DFT results

At the r2SCAN level, TiAlN₂ (P4/mmm) shows a directionally averaged linear coefficient of thermal expansion (CTE) at 300 K of 7.431 ×10⁻⁶ K⁻¹, a macroscopic Grüneisen parameter at 300 K of 1.904, a molar heat capacity at constant pressure and 300 K of 71.72 J/(mol K) and an entropy (298.15 K) of 52.84 J/(mol K).
According to r2SCAN, Sc₆BCSn₂ (Fm3̄m) has a directionally averaged linear coefficient of thermal expansion (CTE) at 300 K of 8.431 ×10⁻⁶ K⁻¹, a macroscopic Grüneisen parameter at 300 K of 1.319, a molar heat capacity at constant pressure and 300 K of 220.2 J/(mol K) and an entropy (298.15 K) of 264.6 J/(mol K).
At the r2SCAN level, hafnon (hafnium silicate) (HfSiO4) shows a directionally averaged linear coefficient of thermal expansion (CTE) at 300 K of 2.881 ×10⁻⁶ K⁻¹, a macroscopic Grüneisen parameter at 300 K of 0.812, a molar heat capacity at constant pressure and 300 K of 99.42 J/(mol K) and an entropy (298.15 K) of 88.38 J/(mol K). As measured, it has a linear thermal expansion coefficient of 3.6 10⁻⁶/K (298 to 1573 K, XRD).
At the PET-OMAD-S (machine-learned potential) level, Cd4S3O (Cm) shows a directionally averaged linear coefficient of thermal expansion (CTE) at 300 K of 4.625 ×10⁻⁶ K⁻¹, a macroscopic Grüneisen parameter at 300 K of 0.533, a molar heat capacity at constant pressure and 300 K of 183.12 J/(mol K) and an entropy (298.15 K) of 283.68 J/(mol K).
According to r2SCAN, scheelite-type yttrium orthovanadate (YVO4) has a directionally averaged linear coefficient of thermal expansion (CTE) at 300 K of 6.289 ×10⁻⁶ K⁻¹, a macroscopic Grüneisen parameter at 300 K of 1.124, a molar heat capacity at constant pressure and 300 K of 111.00 J/(mol K) and an entropy (298.15 K) of 106.56 J/(mol K). As measured, YVO4 (I41/amd) has a linear thermal expansion coefficient of 7.3 10⁻⁶/K and a heat capacity of 104 J/(mol K) (single crystal, 300 K).
At the r2SCAN level, zinc-blende indium bismuthide (InBi) shows a directionally averaged linear coefficient of thermal expansion (CTE) at 300 K of 4.370 ×10⁻⁶ K⁻¹, a macroscopic Grüneisen parameter at 300 K of 0.451, a molar heat capacity at constant pressure and 300 K of 49.02 J/(mol K) and an entropy (298.15 K) of 100.88 J/(mol K). As measured, InBi (P4/nmm) has a linear thermal expansion coefficient of -86 10⁻⁶/K (along c, 300 K). As measured, InBi (B10 tetragonal, P4/nmm) has a Grüneisen parameter of 0.6 (298 K, approximate value).
At the r2SCAN level, rock-salt indium nitride (InN) shows a directionally averaged linear coefficient of thermal expansion (CTE) at 300 K of 10.19 ×10⁻⁶ K⁻¹, a macroscopic Grüneisen parameter at 300 K of 2.067, a molar heat capacity at constant pressure and 300 K of 42.76 J/(mol K) and an entropy (298.15 K) of 46.70 J/(mol K). In experiments on InN (P63mc), the heat capacity is 41.2 J/(mol K) (298 K). In experiments on InN (hexagonal, P63mc), the standard entropy is 43.5 J/(mol K) (298 K). In experiments on InN (wurtzite, P63mc), the linear thermal expansion coefficient is 3.8 10⁻⁶/K (298 K).
At the PBEsol level, rock-salt YS (Fm-3m) shows a directionally averaged linear coefficient of thermal expansion (CTE) at 300 K of 11.07 ×10⁻⁶ K⁻¹, a macroscopic Grüneisen parameter at 300 K of 1.841, a molar heat capacity at constant pressure and 300 K of 46.96 J/(mol K) and an entropy (298.15 K) of 59.10 J/(mol K).
At the PBEsol level, B1 rubidium hydride (RbH) (remark: doubtful) shows a directionally averaged linear coefficient of thermal expansion (CTE) at 300 K of 37.78 ×10⁻⁶ K⁻¹, a macroscopic Grüneisen parameter at 300 K of 1.126, a molar heat capacity at constant pressure and 300 K of 40.64 J/(mol K) and an entropy (298.15 K) of 62.94 J/(mol K).
According to PET-OMAD-S (machine-learned potential), SrCaRu₄P₄ (Cmmm) has a directionally averaged linear coefficient of thermal expansion (CTE) at 300 K of 9.379 ×10⁻⁶ K⁻¹, a macroscopic Grüneisen parameter at 300 K of 0.732, a molar heat capacity at constant pressure and 300 K of 222.7 J/(mol K) and an entropy (298.15 K) of 268.7 J/(mol K).
At the PBEsol level, Sr (Fm-3m) shows a directionally averaged linear coefficient of thermal expansion (CTE) at 300 K of 21.34 ×10⁻⁶ K⁻¹, a macroscopic Grüneisen parameter at 300 K of 1.010, a molar heat capacity at constant pressure and 300 K of 25.15 J/(mol K) and an entropy (298.15 K) of 52.68 J/(mol K). Experiment gives Sr (Fm-3m) a linear thermal expansion coefficient of 22.5 10⁻⁶/K (fcc, 293 K), a Grüneisen parameter of 1.1 (fcc, 293 K), a heat capacity of 26 J/(mol K) (298 K) and a standard entropy of 54.4 J/(mol K) (298 K).
At the r2SCAN level, MgCd₂C₃N₆ (C2/m) shows a directionally averaged linear coefficient of thermal expansion (CTE) at 300 K of 10.06 ×10⁻⁶ K⁻¹, a macroscopic Grüneisen parameter at 300 K of 1.242, a molar heat capacity at constant pressure and 300 K of 205.3 J/(mol K) and an entropy (298.15 K) of 222.1 J/(mol K).